DFT results

trigonal K₂GeF₆, potassium vacancy by r2SCAN with HSE06 band edges (remark: further charges may be stable) → unpaired electron number in the q = 0 state 1, unpaired electron number in the q = -1 state 0.00
InP by r2SCAN's bands fitted to HSE06's (with spin-orbit coupling) → E_g used (HSE06+SOC) 1.40 eV
La3Tl3S3TeSe2 (space group Cm), +3.6% shear strain between [100] and [010] by GGA-PBEsol → frequency of the lowest Γ-point optical mode (negative values denote imaginary frequencies) 32.07 1/cm, one-third of the trace of the high-frequency dielectric tensor 8.091, zero-frequency electronic refractive index (directional average) 2.844
ZrSc₂Na₂Se₆ (space group #12) by r2SCAN + SOC → valence-band spin splitting Δ_v 0.00 meV, valence-band spin-splitting strength α_v 0.00 eV Å, CB spin splitting 0.00 meV, conduction-band spin-splitting constant α 0.00 eV Å
BaMo2O5(SeO3)2 (space group Cmc21), electrons by r2SCAN + SOC → maximum S²σ/τ at room temperature 5.1 ×10¹⁰ W/(m K² s), maximum S²σ/τ at 600 K 5.6 ×10¹⁰ W/(m K² s), maximum S²σ/τ at 900 K 4.7 ×10¹⁰ W/(m K² s)
Cu2ReCl6 (space group R-3) by r2SCAN+rVV10 → electron density-of-states effective mass 3.7 m_e, N_C (300 K) 1.8e+20 per cm³, splitting between the lowest CB and the next like-spin CB 0.12 eV, m_h* 4.0 m_e, effective hole mass for density of states calculations 4.9 m_e, effective valence band density of states (300 K) 2.7e+20 per cm³
Sc3Sb2Se (space group P-3m1) by GGA-PBEsol → volume per atom 22.8 Å^3/atom
Ag₄MgSb (space group #12) by r2SCAN meta-GGA → ρλ figure of merit along the worst transport axis 24.3 ×10⁻¹⁶ Ω m²
Na₂AsTe₂ (space group #19) by r2SCAN+rVV10 → volume per atom 29.3 Å^3/atom [measured: volume 29.92 Å³/atom (diffraction)]
ordered InP₀.₇₅Sb₀.₂₅ (space group #25), cell parameters taken from In₄As₃Sb by GFN1-xTB (tight binding) → frequency of the lowest Γ-point optical mode (negative values denote imaginary frequencies) 22.30 1/cm
AuPdMgY (space group #216) by r2SCAN meta-GGA → 400–700 nm absorption cross section per volume of a sphere in water in the small-particle limit 39 μm²/μm³, 700–1350 nm absorption cross section per volume of a sphere in water in the small-particle limit 2.2 μm²/μm³
AgInS₂(101) with a KYS₂(0001) overlayer by r2SCAN+rVV10 → interface separation energy 0.26 J m-2, closest atomic contact across the interface 3.12 Å, interface dipole barrier -2.72 eV